First-principles data

When MoRb2OCl5 (I4mm) (+2% biaxial (110) strain at constant perpendicular cell length) is calculated with mBJ, the computed band-gap energy is 2.05 eV.
When Al2CaO4 (P21/m) ((001) plane strained biaxially by +1.6%) is calculated with HLE17, the computed band-gap energy is 6.38 eV.
We ran HSE06 on the (010) surface of ZrCa2O4 (Pbam) (film thickness 19.6 Å) and found that its computed band-gap energy is 4.64 eV.
When Ag3TeSe4 (C2/m) (C2/m order with 42% unlike pairs) is calculated with PBEsol, the computed band-gap energy is 0.00 eV.
Measurements on Cr2CoO4 (Fd-3m) find a band gap of 2.5 eV (single crystal, 10 K, optical conductivity onset from reflectivity). When cochromite (Cr2CoO4) is calculated with r2SCAN+D3 (remark: D3 may have made this false), the computed band-gap energy is 1.66 eV.
In experiments on InF3 (R-3c), the band gap is 8.2 eV. When InF3 (R-3c) is calculated with B3LYP, the computed band-gap energy is 6.34 eV.
When Si3B4O12 (Fdd2) is calculated with HSE06, the computed band-gap energy is 7.99 eV.
When NiCo3Ta2Si4 (C222) is calculated with HSE06 (remark: doubtful: the cell isn't fully relaxed), the computed band-gap energy is 0.00 eV.
When K2EuMgSb2 (Pmc21) is calculated with HSE06, the computed band-gap energy is 1.00 eV.
When InBO3 (calcite type, R-3c) is measured, the band gap is 5.3 eV (powder). We ran r2SCAN on InBO3 (R3) and found that its computed band-gap energy is 2.91 eV.
When Pd4La2GeSb3 (P-4m2) is calculated with HSE06, the computed band-gap energy is 0.00 eV.
We ran GW (G0W0 from HSE06) on HgF2 (Pnma) and found that its computed band-gap energy is 3.37 eV.
We ran LDA on HgGa2Se2 (C2/m) and found that its computed band-gap energy is 0.91 eV.
When Al10WTi (P312) ((0001) plane strained biaxially by +1.5%) is calculated with HSE06, the computed band-gap energy is 0.00 eV.
When PuCaNa2Cl8 (P2/m) is calculated with r2SCAN+U, the computed band-gap energy is 1.08 eV.
We ran HSE06 on Ge8Se7S (Cc) and found that its computed band-gap energy is 0.91 eV.
We ran HSE06 on C4H6N4O2 (Cmcm) and found that its computed band-gap energy is 6.43 eV.
Experimentally, TeO2 (P41212) has an optical gap of 3.5 eV. When alpha-TeO2 is calculated with LAK, the computed band-gap energy is 3.57 eV.
When Zn6MgS7 (R3m) is calculated with HSE06, the computed band-gap energy is 3.45 eV.
When Ti2Ru4AgAl3 (P4mm) is calculated with r2SCAN, the computed band-gap energy is 0.00 eV.
When ZnMnF4 (Pnc2) is calculated with r2SCANh (remark: not the ground state), the computed band-gap energy is 3.19 eV.
When GaLiAs2O7 (C2) is calculated with HSE06, the computed band-gap energy is 5.03 eV.
When kesterite InZn2CuS4 is calculated with an optimally tuned hybrid with spin-orbit coupling, the computed band-gap energy is 2.35 eV.
We ran r2SCAN on Rh2As (Fm-3m) and found that its computed band-gap energy is 0.00 eV.